DFT results

At the DFT-PBEsol level, C2 Si1 Ta1 [R-3m] (remark: without LO-TO splitting) shows a highest phonon wavenumber at q = 0 (without LO–TO splitting) of 745 cm^-1.
At the PET-OMAD-S (machine-learned potential) level, ZrNi2Sn [Fm-3m] (remark: without LO-TO splitting) shows a highest phonon wavenumber at q = 0 (without LO–TO splitting) of 191 cm^-1.
At the DFT-r2SCAN level, Al1 Ca2 O6 V1 [R-3] (remark: without LO-TO splitting) shows a highest phonon wavenumber at q = 0 (without LO–TO splitting) of 842 cm^-1.
At the DFT-PBEsol level, VTaNbC3 [I4mm] (remark: without LO-TO splitting) shows a highest phonon wavenumber at q = 0 (without LO–TO splitting) of 751 cm^-1.
In experiments on SiC (3C (zinc blende), F-43m) at ambient pressure, the highest zone-centre phonon is 797.5 cm⁻¹ (292 K, FTIR reflectance). According to GFN1-xTB (tight binding), 3C-SiC [F-43m] (at 10 GPa) (remark: without LO-TO splitting) has a highest phonon wavenumber at q = 0 (without LO–TO splitting) of 737 cm^-1.
At the DFT-PBEsol level, α-Ti [P63/mmc] (-1.2% biaxial strain in the (0001) plane) (remark: without LO-TO splitting) shows a highest phonon wavenumber at q = 0 (without LO–TO splitting) of 193 cm^-1.
According to DFT-PBEsol, C1 Hf1 N1 Ti1 [P4/mmm] (remark: without LO-TO splitting) has a highest phonon wavenumber at q = 0 (without LO–TO splitting) of 650 cm^-1.
At the r2SCAN+rVV10 level, CsBi2ClF6 [C2/m] (remark: without LO-TO splitting) shows a highest phonon wavenumber at q = 0 (without LO–TO splitting) of 491 cm^-1.